DFT results

## SrTh2N2F4 (P-3m1)
DFT-r2SCAN results
magnetic moment: 0.0 μB/atom

## OsO2 (P42/mnm, #136)
DFT-PBEsol results
remark: without LO-TO splitting
highest zone-center phonon: 742 cm-1
experiment: highest zone-centre phonon 725 cm⁻¹ (single crystal, 295 K, Raman)

## D023 HfAl3, under biaxial strain of +2% in the (110) plane
DFT-PBEsol results
calculated band gap: 0.0 eV
experiment: unstrained HfAl3 (I4/mmm): band gap 0 eV (metallic, no gap)

## marcasite FeS2 (Pnnm)
Slack's formula on r2SCAN+rVV10's elastic constants results
lattice thermal conductivity at 300 K by Slack's formula: 91.8 W/(m K)
experiment: FeS2 (pyrite, Pa-3): thermal conductivity 38.9 W/(m K) (single crystal, 295 K)

## KCuTe (P4/nmm, #129)
DFT-PBEsol results
calculated band gap: 0.7 eV

## InPb (Pm-3m, #221)
DFT-PBEsol results
density: 9.657 g/cm³
mean distance to the nearest neighbour: 3.301 Å
lattice constant a: 3.811 Å
mean distance from the Pb site to its 8 nearest neighbours: 3.301 Å

## TlHg2SbTe4 (P-3m1, #164)
r2SCAN+rVV10 results
shear modulus: 10.8 GPa
Young's modulus: 29.6 GPa

## α-TiBr3
r2SCAN+rVV10 results
density: 4.26 g/cm³
cohesive energy: 3.78 eV/atom
experiment: density 4.24 g/cm³ (rhombohedral, X-ray diffraction); TiBr3 (phase not stated): cohesive energy 3.41 eV per atom (heats of formation)

## alpha-Sc, under uniaxial strain of -4.5% in the [0001] direction
PW91 results
lowest optical phonon at the zone centre (negative if imaginary): 147.0 cm⁻¹

## CrP2O7 (P21, #4)
DFT-r2SCAN results
calculated least direct gap: 0.53 eV

## RuMo (R-3m), on the lattice of RuRh
DFT-r2SCAN results
lowest optical phonon at the zone centre (negative if imaginary): 126.9 cm⁻¹

## ordered Ge0.125Si0.875 (R3, #146), +2.4% biaxial strain in (0001), no Poisson relaxation
DFT-r2SCAN results
energy relative to the unstrained cell: 14.04 meV/atom
mean in-plane stress, positive in tension: 4.786 GPa

## ScTiN2 (P4/mmm)
DFT-PBEsol results
density of states within about 0.4 eV of the Fermi level: 0.277 states/eV per atom
shear modulus (Hill average): 191.4 GPa
Young's modulus (Hill average): 458.6 GPa
highest zone-centre vibration of the computed cell: 606.3 cm⁻¹
energy of mixing from TiN and ScN in the Fm-3m structure: 25.54 meV/atom
Poisson's ratio (Hill average): 0.198

## CuAl2-type Ta2Ni
DFT-PBEsol results
density of states within about 0.2 eV of the Fermi level: 0.973 states/eV per atom
Drude plasma energy (mean over directions): 3.939 eV
Drude plasma energy (in the basal plane): 3.701 eV
Drude plasma energy (along c): 4.376 eV
resistivity times mean free path, ρλ (mean over directions): 10.13 10⁻¹⁶ Ω m²
resistivity times mean free path, ρλ (in the basal plane): 11.31 10⁻¹⁶ Ω m²

## Pd3F8 (C2/m)
DFT-r2SCAN results
formation energy: -1.4 eV/atom

## TiTaRu2 (P4/mmm, #123)
DFT-r2SCAN results
volume: 15 Å³/atom